According to r²SCAN, from the elastic constants, tetragonal zirconium silicate in I41/amd, no. 141 has a longitudinal sound velocity v_l (polycrystalline average) of 8.92 km/s, a S-wave velocity V_S of the polycrystalline aggregate of 4.79 km/s and a Debye temperature θ_D calculated from elastic constants of 708 K. As measured, ZrSiO4 (I41/amd) has a longitudinal speed of sound of 8.935 km/s (zircon, single crystal, 298 K, Hill average from single-crystal elastic constants, ultrasonic pulse), a transverse speed of sound of 4.828 km/s (zircon, single crystal, 298 K, Hill average from single-crystal elastic constants, ultrasonic pulse) and a Debye temperature of 718 K (single crystal, from elastic constants, mean sound speed from measured single-crystal elastic constants).

According to r²SCAN, Co2Ir in C2/m has a Co 3d partial density of states at the Fermi level per eV per Co atom of 0.79 and an Ir 5d partial density of states at the Fermi level per eV per Ir atom of 0.66.

At the r²SCAN level, delafossite ScCuO2 in R-3m (+1.5% biaxial strain in the (0001) plane) shows a cell volume per atom of 13.1 Å^3/atom. As measured, unstrained ScCuO2 (R-3m) has a volume of 12.75 Å³/atom (diffraction).

At the HSE06 level, rhombohedral Mn3PdO8 in R-3m, no. 166 shows a calculated band gap E_g of 3.03 eV.

At the r²SCAN level, tetragonal Zn2Ga2Sn in I4/mmm, no. 139 shows a resistivity–mean free path product along the worst axis of 11.7 ×10⁻¹⁶ Ω m².

At the HSE06 level, tetragonal Cs2SrEuBi2 in P-4m2, no. 115 shows a calculated band gap E_g of 1.35 eV.

At the r²SCAN with spin–orbit coupling level, holes in YSeS in Immm (remark: The undoped crystal's own electrons and holes change the coefficient by 10 μV/K or more up to 10¹⁸ per cm³ at 600 K and up to 10²⁰ at 900 K, and the second set's often at heavier doping and lower temperature too. Those values, of which some even have their sign reversed, hang on the gap, and on giving electrons and holes the same relaxation time. r2SCAN usually makes a gap too narrow. HSE06 gives these bands a gap of 1.24 eV) shows an absolute Seebeck coefficient S(T = 600 K) at doping level N = 1e+18 cm⁻³ of 258 μV K⁻¹, an absolute Seebeck coefficient S(T = 600 K) at doping level N = 1e+19 cm⁻³ of 484 μV K⁻¹, an absolute Seebeck coefficient S(T = 600 K) at doping level N = 1e+20 cm⁻³ of 296 μV K⁻¹ and an absolute Seebeck coefficient S(T = 600 K) at doping level N = 1e+21 cm⁻³ of 113 μV K⁻¹.

At the r²SCAN+rVV10 level, P21/c Mg3P2O8(011) on P4mm BaTiO3(210) shows a work of separation per unit area of 0.91 J/m², a shortest film–substrate distance of 1.93 angstrom and an interface dipole barrier of 1.57 eV.

At the r²SCAN level, monoclinic MgSc2NbN4 in P2/m, no. 10 shows an electric field gradient V_zz at Mg of -0.09 ×10²¹ V/m², a Mg quadrupolar asymmetry parameter η_Q of 0.97, a Mg quadrupolar coupling magnitude of 0.428 MHz, a highest-frequency Mg NQR line of 0.114 MHz, an electric field gradient V_zz at Nb of -5.34 ×10²¹ V/m² and a Nb quadrupolar asymmetry parameter η_Q of 0.41.

At the r²SCAN+U level, triclinic PbCu3Mg3Cd2V6O24 in P1, no. 1 shows a cell volume per atom of 12.9 Å^3/atom.

According to r²SCAN with HSE06 band edges, Ba incorporated on the Si sublattice in alpha-silicon nitride in P31c, no. 159 (site 6c at 0.08 0.51 0) (remark: further charges may be stable) has an emission FWHM at room temperature for electron capture in charge state -1 of 0.70 eV.

According to r²SCAN, tetragonal Ti3VC4 in I4/mmm, no. 139 has a closest V–C contact distance of 2.12 angstrom and a closest Ti–C contact distance of 2.14 angstrom.